We ran vdW-DF3-opt2 on NiPS3 [No. 12] and found that its spin moment of Ni is 1.07 μB. As measured, it has an ordered moment of 1.05 μB (monoclinic layered honeycomb, for Ni, quoted from earlier experiment).
When trirutile-type NiTa2O6 is calculated with PBE+D3, the spin moment of Ni is 1.54 μB. When it is measured, the ordered moment is 1.6 μB (for Ni, 1.5 K, neutron powder diffraction).